First-principles data

At the HSE12 level, a (100) slab of PbCa4Te5 (space group I4/mmm) (9.0 Å film) shows a calculated E_gap of 2.12 eV.

According to r2SCAN50, zircon-type VBiO4 has a calculated E_gap of 6.64 eV.

At the TASK level, Lu2SSe2 (space group Immm) shows a calculated E_gap of 2.10 eV.

According to HSE06 hybrid DFT, PtEuGe (space group P2_13) has a calculated E_gap of 0.00 eV. Experiment gives it a band gap of 0 eV (metallic, no gap).